Simulation summary

| Crystal | Symmetry | System | Method | Remark | Result | measured |
|---|---|---|---|---|---|---|
| C9H7N3 | #2 | - | r2SCAN+rVV10 | - | atomic volume 10.1 Å^3/atom | volume = 10.68 Å³/atom (100 K, diffraction) |
| ordered Cd0.8Zn0.2O | #36 | fluorine-on-oxygen substitution (F(O)) | a hydrogen-like model (on r2SCAN+rVV10's band mass) | a hydrogen-like estimate | donor transition level of the dopant below the conduction-band minimum 0.01 eV; depth ΔE of the deepest defect level from the closer of Ec and Ev 0.01 eV | - |
| Zr3CN2 | #8 | - | SOGGA11 | - | atomic volume 12.5 Å^3/atom | - |
| ErNiP | P63/mmc | - | r2SCAN | - | Er 5d projected DOS at the Fermi level (states/eV per Er atom) 0.59; Ni 3d projected DOS at the Fermi level (states/eV per Ni atom) 0.34; P 3p projected DOS at the Fermi level (states/eV per P atom) 0.17 | - |
| SrZrP2O8 | #12 | - | MACE-MPA-0 (machine-learned potential) | - | minimum optical phonon frequency ω_min at the Γ point (imaginary modes negative) -37.18 cm^-1 | - |
| C12H10CdN2O8 | #13 | - | r2SCAN+rVV10 | - | incompressibility 25 GPa | - |
| Mg2Pd6Pt | P42/mnm | - | r2SCAN | - | formation enthalpy -0.44 eV/atom | - |
| copper aluminum tin selenide CuAlSnSe4 | #82 | -2% biaxial strain in the (001) plane | PET-OMAD-S (machine-learned potential) | - | E(ε) − E(0) 3.119 meV atom⁻¹; average in-plane stress (σxx + σyy)/2 (tensile > 0) -1.067 GPa | - |
| InCrTeO6 | #163 | - | r2SCAN+U | - | size of the Cr NMR quadrupolar coupling CQ 2.81 MHz; highest ν_NQR(Cr) 1.41 MHz; Vzz at the Te nucleus 3.48 ×10²¹ V/m²; asymmetry parameter of the electric field gradient at Te 0.03; Vzz at the O nucleus -10.7 ×10²¹ V/m²; asymmetry parameter of the electric field gradient at O 0.94 | - |
| Mg-Ni-Ga compound Mg2NiGa3 | #63 | (010) facet, 8.5 Å film | vdW-DF2 | doubtful: it includes the strain energy of another functional's geometry | specific surface energy 0.59 J/m2 | - |
| Li2C2O4 | #14 | hole carriers | r2SCAN + SOC | - | thermoelectric power (TEP) at 900 K with doping of 1e+18 per cubic centimetre 871 μV/K; thermoelectric power (TEP) at 900 K with doping of 1e+19 per cubic centimetre 672 μV/K; thermoelectric power (TEP) at 900 K with doping of 1e+20 per cubic centimetre 474 μV/K; thermoelectric power (TEP) at 900 K with doping of 1e+21 per cubic centimetre 274 μV/K | - |
| La-Cd-In compound La2CdIn | #225 | - | r2SCAN | - | average volume of lanthanum atoms by Bader partitioning 26.8 Å³; average volume of cadmium atoms by Bader partitioning 32.2 Å³; average volume of indium atoms by Bader partitioning 37.6 Å³ | - |
| GaPaSnO6 | P-31c | - | r2SCAN shifted to the HSE06 gap | - | photon energy at which the direct absorption coefficient reaches 1 μm⁻¹ 4.89 eV; computed absorption edge offset above Eg 0.18 eV; photon energy at which the direct absorption coefficient reaches 10 μm⁻¹ 5.59 eV; α_direct at λ = 589 nm 0.00 per μm; ideal solar conversion efficiency of a 0.5 micron thick PV cell without phonon-assisted absorption 0.0 % | - |
| Ca-Fe-Al compound CaFe2Al9 | #191 | - | r2SCAN | - | Vzz at the Ca nucleus -0.93 ×10²¹ V/m²; asymmetry parameter of the electric field gradient at Ca 0.00; size of the Ca NMR quadrupolar coupling CQ 0.922 MHz; highest ν_NQR(Ca) 0.198 MHz; Vzz at the Fe nucleus 6.97 ×10²¹ V/m²; asymmetry parameter of the electric field gradient at Fe 0.00 | - |
| Hf-Mn-Co compound Hf2MnCo3 | #194 | zirconium-on-hafnium substitution (Zr(Hf)), 1 in 12 | PBEsol | not the ground state | ΔE_sub 0.16 eV | - |
| ordered Ta0.5Nb0.5 | #227 | - | HSE06 | - | average DOS within approximately ±0.2 eV of the Fermi level 1.128 states/eV per atom; Fermi velocity averaged over the Fermi surface 6.493 10⁵ m/s; Voigt–Reuss–Hill shear modulus 47.04 GPa; modulus of elasticity (Hill average) 130.3 GPa; elastic tensor component C11 264.7 GPa; elastic tensor component C12 151.5 GPa | - |
| BVO4 | #141 | - | LDA | - | elastic tensor component C13 183.0 GPa; elastic tensor component C33 695.8 GPa; elastic tensor component C44 194.4 GPa; Voigt-Reuss-Hill Poisson ratio ν_VRH 0.241; aggregate compressional wave velocity VP 11.01 km/s; speed of sound (shear waves, polycrystal) 6.432 km/s | - |
| strontium palladium titanium oxide Sr4PdTi3O12 | #2 | - | r2SCAN | - | splitting of the top two valence bands 0.01 eV | - |
| ZrNi2Cu | P4/mmm | - | HSE06 | - | average DOS within approximately ±0.2 eV of the Fermi level 0.221 states/eV per atom; Fermi velocity averaged over the Fermi surface 7.462 10⁵ m/s | - |
| CaCuAu4 | C2/m | - | r2SCAN | - | ρ × λ (worst axis) 25.7 ×10⁻¹⁶ Ω m² | - |
| CuGa2AsSe2 | #119 | gallium antisite on the copper site (Ga(Cu)), in the growth that favours it most | r2SCAN with HSE06 band edges | - | defect formation enthalpy with the Fermi energy at midgap 0.78 eV | - |
| Sr2MgGa4Al3 | P-4m2 | - | r2SCAN | - | absorption cross section per unit volume of a small sphere in water from 400 to 700 nm 11 μm²/μm³; absorption cross section per unit volume of a small sphere in water from 700 to 1350 nm 5.5 μm²/μm³ | - |
| Mg2C3 | Pnnm | - | r2SCAN | - | incompressibility 96 GPa | Mg2C3 (C2/m): bulk modulus = 103 GPa (powder, X-ray diffraction in a diamond anvil cell) |
| Y-Sc-Pd compound YSc5Pd6 | #65 | - | r2SCAN | - | absorption cross section per unit volume of a small sphere in water from 400 to 700 nm 32 μm²/μm³; absorption cross section per unit volume of a small sphere in water from 700 to 1350 nm 6.3 μm²/μm³ | - |